compound  symmetry  system  functional  remark  εs  measured
Be6 O1 S5  P31m  +1.6% biaxial strain in the (0001) plane, other dimensions held  PBEsol  -  8.2  -
S5 Sn2 Tl2  C2/c  -  r2SCAN and r2SCAN+rVV10  -  18.7  -
Ta2V4O9  P-3c1  -  r2SCAN+U, with HSE06's ε∞  -  18.1  -
CsKLi2ZrTe4  P2  -  r2SCAN  -  10.9  -
Be1 Mg1 S4 Zn2  P-42m  -  r2SCAN  -  7.9  -
Cd1 Mg1 S4 Zn2  R3m  -3.6% uniaxial strain along [11-20]  PBEsol  -  8.7  -
delafossite cuprous aluminate  R-3m  -  B3LYP  -  8.4  static permittivity 5.5 (single crystal, along c, polarized infrared reflectance)
Zr3SiO8  I-42m  -  LDA  -  21.3  -
Ag1 Cl6 Cs2 Rh1  P-3m1  -1% biaxial strain in the (10-10) plane  r2SCAN  -  6.5  -
Ag2 Al2 Se3 Te1  C2  -  r2SCAN and r2SCAN+rVV10  -  8.7  -
Br4 K2 Rb1 Tl1  P2/m  -  PBEsol  -  8.3  -
Mg2Si  Fm-3m  -  HSEsol  -  20.1  static permittivity 20 (300 K, quoted from Madelung's handbook)
calcium metavanadate  C2/m  -3% biaxial strain in the (001) plane  PBEsol  -  10.0  unstrained CaV2O6 (monoclinic, C2/m): static permittivity 10.2 (ceramic, microwave frequency, 95.5% dense)
B-tantala  -  -1% biaxial strain in the (001) plane  PBEsol  -  30.8  unstrained Ta2O5 (phase not stated): static permittivity 24 (approximate value)
strontium thioaluminate  I422  -0.8% biaxial strain in the (110) plane  r2SCAN  -  8.7  -
Sr4SnO6  R-3c  -  r2SCAN  -  15.1  -
diopside-type CaMgGe2O6  -  -  r2SCAN  -  8.9  -
BaSc2F8  C2/m  -  r2SCAN  -  12.0  -
CaAg2SiSe4  I222  -  r2SCAN and r2SCAN+rVV10  -  15.2  -
CaCu2SiS4  I-42m  +1.6% uniaxial strain along [100]  PBEsol  -  10.9  -
Ba1 Mg1 O1 S1  P63mc  -  PBEsol  -  9.7  -
CuAs2O4  P42/mbc  -  r2SCAN and HSE06  -  7.2  -
Se3 Te1 W2  P3m1  -  r2SCAN and r2SCAN+rVV10  -  12.9  -
Ag1 Cu2 P1 S4  Pmn21  +1.6% biaxial strain in the (001) plane, other dimensions held  PBEsol  doubtful  11.2  -
Cs1 In1 O2  R3m  -  PBEsol  -  13.1  -
Cd1 Mo1 O6 P1  P21/c  -  r2SCAN+U and HSE06  -  10.0  -
F6 Li2 Nb1  P-31m  -  r2SCAN and HSE06  -  7.9  -